| formula | symmetry | system | functional | result | observed |
|---|---|---|---|---|---|
| C34H42N6NiS4 | P-1 | at 3 GPa | r2SCAN+D3(BJ) | lattice constant a 6.198 Å; lattice constant c 15.81 Å; density 1.639 g/cm³; mean distance to the nearest neighbour 1.161 Å; shortest distance from C to its first shell of neighbours 1.077 Å; longest distance from C to its first shell of neighbours 1.459 Å | - |
| monoclinic TaNb4Ru5 | P2/m | - | r²SCAN | lattice constant a 6.944 Å; lattice constant b 3.071 Å; lattice constant c 7.460 Å; density 11.12 g/cm³; mean distance to the nearest neighbour 2.642 Å; β of the conventional cell 96.50 ° | - |
| orthorhombic URuB4 | Cmmm | +2% [001] uniaxial strain | r²SCAN | lattice constant a 7.263 Å; lattice constant b 9.316 Å; lattice constant c 3.587 Å; density 10.46 g/cm³; mean distance to the nearest neighbour 1.975 Å; shortest distance from U to its first shell of neighbours 2.636 Å | - |
| Cs2AgPbCl6 | I4/m | S substituting for Cl (site 1 of 2), 1 in 18 | GGA-PBEsol | lattice constant a 7.493 Å; lattice constant c 10.48 Å; mean distance from the doped site to its 2 nearest neighbours 2.478 Å; change in volume per atom -1.178 % | - |
| γ-copper monobromide | - | - | GGA-PBEsol | lattice constant a 5.585 Å | a = 5.691 Å (sphalerite, 298 K) |
| alpha-AgGaO2 | R-3m | - | PBE0 | lattice constant a 2.997 Å; lattice constant c 18.555 Å | a = 2.991, c = 18.555 Å (3-layer polytype, powder XRD) |
| tetragonal Fe4IrRhSi2 | P-4m2 | - | GGA-PBEsol | lattice constant a 4.068 Å; lattice constant c 5.710 Å; density 10.10 g/cm³; mean distance to the nearest neighbour 2.481 Å | - |
| colquiriite lithium calcium hexafluoroaluminate | - | - | optB88-vdW | lattice constant a 5.026 Å; lattice constant c 9.635 Å | a = 5.008, c = 9.642 Å (diffraction) |
| tetragonal Ag3CuIn4Te8 | P-4 | - | r²SCAN | lattice constant a 6.435 Å; lattice constant c 12.79 Å | - |
| Ga3AsTe3 | R3m | at 1.5 GPa | GGA-PBEsol | lattice constant a 9.868 Å; lattice constant c 6.149 Å; density 6.407 g/cm³; mean distance to the nearest neighbour 2.827 Å; shortest distance from Ga to its first shell of neighbours 2.979 Å; longest distance from Ga to its first shell of neighbours 3.244 Å | - |
| triclinic Cr3Se4 | P-1 | (001) biaxial strain, ε = -1.5% | GGA-PBEsol | lattice constant a 3.428 Å; lattice constant b 6.163 Å; lattice constant c 6.687 Å; density 6.414 g/cm³; mean distance to the nearest neighbour 2.456 Å; shortest distance from Cr to its first shell of neighbours 2.425 Å | unstrained Cr3Se4 (monoclinic, NiAs-related, C2/m): density = 5.818 g/cm³ (X-ray density, X-ray diffraction) |
| tetragonal Ru4CoPtAl6 | P4/mmm | (001) biaxial strain, ε = -1% | r²SCAN | lattice constant a 2.954 Å; lattice constant c 17.83 Å; density 8.755 g/cm³; mean distance to the nearest neighbour 2.538 Å; shortest distance from Pt to its first shell of neighbours 2.659 Å; longest distance from Pt to its first shell of neighbours 3.023 Å | - |
| hexagonal MnGa2Al6 | P-62m | -1% [0001] uniaxial strain | r²SCAN | lattice constant a 7.128 Å; lattice constant c 3.128 Å; density 4.299 g/cm³; mean distance to the nearest neighbour 2.530 Å; shortest distance from Ga to its first shell of neighbours 2.667 Å; longest distance from Ga to its first shell of neighbours 2.771 Å | - |
| W4Mo3 | R3m | - | r²SCAN | lattice constant a 4.472 Å; lattice constant c 19.15 Å; density 15.37 g/cm³; mean distance to the nearest neighbour 2.735 Å | - |
| MgYAl4 | - | (100) thin film, t_film ≈ 9 Å, surface ∥ parent {11-20}_hex | GGA-PBEsol | lattice constant a 6.448 Å; lattice constant b 8.097 Å; mean distance to the nearest neighbour 2.795 Å; height between the outermost atoms 6.999 Å | - |
| tetragonal InGaAsSb | P-4m2 | - | r²SCAN | lattice constant a 4.318 Å; lattice constant c 12.31 Å; density 5.515 g/cm³; mean distance to the nearest neighbour 2.606 Å | - |